Calculated properties

Calculations on ScNiIn (Pmma) with r²SCAN yield a (ρλ)_max (worst transport axis) of 31.3 ×10⁻¹⁶ Ω m².

With r²SCAN, we obtain for NaAlGe (P4/nmm) an electric field gradient Vzz at Na of -0.11 ×10²¹ V/m², a η of the EFG at Na of 0.00, an absolute value of the nuclear quadrupole coupling constant of sodium of 0.279 MHz, a frequency of the uppermost Na NQR line of 0.139 MHz, an electric field gradient Vzz at Al of -0.32 ×10²¹ V/m² and a η of the EFG at Al of 0.00.

With GFN1-xTB (tight binding), we obtain for InAl4NAs4 (R3m) a lowest optical phonon frequency at Γ (imaginary shown as negative) of -26.83 1/cm.

When Ca2P2Se6 (P21/c) is measured, the volume is 24.90 Å³/atom (diffraction). Calculations on Ca2P2Se6 (P21/c) with r²SCAN yield a V/N of 25 Å³ per atom.